{"compound": "orthorhombic barium copper oxide Ba2Cu2O5", "space_group": "Pbam, no. 55", "method": "DFT (r2SCAN)", "V/N [Å3/atom]": 13.9}
{"compound": "tetragonal BaCu2SeS", "space_group": "I4mm, no. 107", "method": "r²SCAN, Reuss's bound at 300 K", "BR (300 K, r2SCAN) [GPa]": 60.1}
{"compound": "orthorhombic TlBi(IO3)4", "space_group": "P21212, no. 18", "method": "r²SCAN+rVV10", "V/N [Å3/atom]": 15.5}
{"compound": "cubic intermetallic LiPtGa2", "space_group": "Fm-3m, no. 225", "system": "compare: mixture", "method": "DFT (LDA)", "DFT-LDA atomic volume [Å3/atom]": 13.67, "LDA-calculated formation enthalpy ΔHf at 0 K [eV per atom]": -0.664, "observed": "volume = 13.87 Å³/atom (diffraction)"}
{"compound": "Au2Ga2Sb", "space_group": "P63/mmc", "method": "DFT (r2SCAN)", "theoretical density [g/cm^3]": 10.38, "energy above the convex hull of competing phases [meV per atom]": 54, "cohesive energy (E_coh) [eV per atom]": 3.15, "density of states at the Fermi energy [per eV per atom]": 0.34}
{"compound": "LiMn6Ge4Si2", "space_group": "P6/mmm", "method": "DFT (r2SCAN)", "theoretical density [g/cm^3]": 6.31, "energy above the convex hull of competing phases [meV per atom]": 74, "cohesive energy (E_coh) [eV per atom]": 3.71, "density of states at the Fermi energy [per eV per atom]": 0.30}
{"compound": "Sr3V2O8", "space_group": "R-3m", "method": "DFT-PBE", "theoretical density [g/cm^3]": 4.34, "energy above the convex hull of competing phases [meV per atom]": -78, "cohesive energy (E_coh) [eV per atom]": 6.00}
{"compound": "rhombohedral hafnium titanium tungsten carbide HfTiWC2", "space_group": "R3m, no. 160", "method": "MACE-MPA-0 (machine-learned potential)", "V/N [Å3/atom]": 12.4}
{"compound": "TlBH4", "space_group": "P42/nmc", "method": "a learned potential, harmonic, on a structure that the potential relaxed and DFT didn't", "lowest Γ-point optical phonon frequency from a machine-learned potential (negative if imaginary) [cm-1]": 30, "MLIP highest zone-center phonon frequency without the non-analytical correction [cm-1]": 2324, "lowest phonon frequency at cell-doubling wavevectors from a machine-learning potential (negative if imaginary) [cm-1]": 20, "MLIP minimum phonon frequency ω_min (negative if imaginary, otherwise 0) [cm-1]": 0, "MLIP maximum phonon frequency [cm-1]": 2362, "average vibrational frequency calculated with a machine-learned force field [cm-1]": 968}
{"compound": "CaAl3", "space_group": "Pm-3m", "system": "no spin", "method": "DFT (r2SCAN)", "theoretical density [g/cm^3]": 2.56, "cohesive energy (E_coh) [eV per atom]": 3.36, "density of states at the Fermi energy [per eV per atom]": 0.27}
{"compound": "cubic rubidium lithium scandium chloride Rb2LiScCl6", "space_group": "Fm-3m, no. 225", "method": "DFT (r2SCAN)", "formation energy per atom [eV per atom]": -2.36}
{"compound": "Cs2TeI6", "space_group": "P-3m1", "method": "r²SCAN+rVV10", "magnetic moment [Bohr magnetons per atom]": 0.00}
{"compound": "cinnabar (HgS)", "space_group": "P3121", "method": "hybrid DFT (HSE06)", "calculated minimum vertical gap between the valence and conduction bands [eV]": 2.26, "observed": "band gap = 2.0 eV (hexagonal, 300 K)"}
{"compound": "rhombohedral Ga5P2As3", "space_group": "R3m, no. 160", "method": "HSE03", "calculated energy band gap [eV]": 1.62, "observed": "GaAs0.6P0.4 (alloy, F-43m): band gap = 1.91 eV (300 K)"}
{"compound": "chalcopyrite LiGaTe2", "space_group": "I-42d", "method": "DFT (LDA)", "direction-averaged hole mass mh (harmonic mean) [m0]": 0.323}
{"compound": "tetragonal thulium zirconium antimonide TmZrSb", "space_group": "I4/mmm, no. 139", "method": "DFT (r2SCAN)", "remark": "4f moments left out; the magnetic order is undecided", "site magnetic moment (max.) [μ_B]": 0.04, "magnetisation μ0M [T]": 0.03, "modulus of the electron spin polarization P(EF) [%]": 13, "E(lowest non-FM order) − E(FM) [meV per magnetic atom]": 0.0}
{"compound": "monoclinic potassium niobium oxide KNbO2", "space_group": "Cm, no. 8", "method": "r²SCAN+rVV10", "theoretical density [g/cm^3]": 5.23, "energy above the convex hull of competing phases [meV per atom]": 117, "cohesive energy (E_coh) [eV per atom]": 5.62}
{"compound": "tetragonal calcium bismuth iodide CaBiI", "space_group": "P4/nmm, no. 129", "method": "r²SCAN+rVV10", "theoretical density [g/cm^3]": 6.45, "energy above the convex hull of competing phases [meV per atom]": 25, "cohesive energy (E_coh) [eV per atom]": 3.29, "density of states at the Fermi energy [per eV per atom]": 0.23}
{"compound": "HfO2: polar orthorhombic HfO2 with 2 H added, in charge state +2, structure 47927f", "method": "PBEsol", "energy relative to the starting structure [eV]": -0.69}
{"compound": "AuBe2", "space_group": "I4/mmm", "method": "DFT (r2SCAN)", "theoretical density [g/cm^3]": 9.64, "energy above the convex hull of competing phases [meV per atom]": 146, "cohesive energy (E_coh) [eV per atom]": 3.66, "density of states at the Fermi energy [per eV per atom]": 0.29}
{"compound": "hexagonal lanthanum ruthenium silicide LaRu3Si2", "space_group": "P6/mmm, no. 191", "system": "lattice parameters set to ThRu3Si2 values", "method": "DFT-PBEsol", "calculated energy band gap [eV]": 0.00, "observed": "unstrained LaRu3Si2 (phase not stated): band gap = 0 eV (a metal, no gap)"}
{"compound": "rhombohedral calcium titanate", "space_group": "R3c, no. 161", "system": "start: r²SCAN", "method": "GW (G0W0@r²SCAN)", "calculated energy band gap [eV]": 4.73, "observed": "CaTiO3 (orthorhombic perovskite, Pnma): band gap = 3.62 eV (powder, 300 K, UV-vis diffuse reflectance)"}
{"compound": "Na2Te", "space_group": "Fm-3m", "system": "-3% uniaxial strain along [001], other dimensions held", "method": "DFT-PBEsol", "calculated lowest direct band-gap energy E_dir [eV]": 2.042}
{"compound": "rhombohedral potassium iron oxide KFe2O4", "space_group": "R-3, no. 148", "method": "DFT (r2SCAN)", "V/N [Å3/atom]": 14.8}